r2SCAN gives YAuAl$_{2}$ in Cmcm an interband ε2 (3 eV) of 16 and an interband ε2 (5 eV) of 7.8.

r2SCAN gives Zr$_{2}$Ni$_{15}$Zn$_{2}$ in R$\bar{3}$m a magnetic moment of 0.25 μB/atom.

r2SCAN gives CaNiSi$_{3}$ in Cmmm an elastic constant (C44) of 71.8 GPa, an elastic constant (C55) of 59.3 GPa and an elastic constant (C66) of 83.4 GPa.

r2SCAN gives YbMn2Si2 in I4/mmm a formation energy of -0.57 eV/atom.

r²SCAN+rVV10 predicts that C7H17Cl3NOTa in P-1 has an electrons per atom (filled shells, C 2p) of 3.1, a band centre from the valence band top (filled shells, C 2p) of -4.26 eV, an electrons per atom (filled shells, O 2p) of 4.6, a band centre from the valence band top (filled shells, O 2p) of -4.06 eV, an electrons per atom (filled shells, Cl 3p) of 5.4 and a band centre from the valence band top (filled shells, Cl 3p) of -2.21 eV.

HSE06 + SOC gives holes in Bi4Se3S3 in Pmc21 a Seebeck coefficient at 900 K (doping 1e+18 per cm³) of 598 μV/K, a Seebeck coefficient at 900 K (doping 1e+19 per cm³) of 492 μV/K, a Seebeck coefficient at 900 K (doping 1e+20 per cm³) of 300 μV/K and a Seebeck coefficient at 900 K (doping 1e+21 per cm³) of 146 μV/K.

r2SCAN gives BaYFe$_{2}$O$_{5}$ in P4/mmm (remark: doubtful) a volume of 12.8 Å³/atom. When BaYFe2O5 (P4/mmm) is measured, the volume is 12.94 Å³/atom (diffraction).

r²SCAN shifted to the HSE06 gap predicts that Ba$_{6}$Lu$_{2}$W$_{3}$O$_{18}$ in R$\bar{3}$m has an onset of direct absorption at 1 per μm of 4.19 eV, a calculated onset above band gap of 0.08 eV, an onset of direct absorption at 10 per μm of 4.65 eV, a direct absorption at 589 nm of 0.00 per μm and an efficiency of an ideal solar cell 0.5 μm thick by direct absorption of 0.0 %.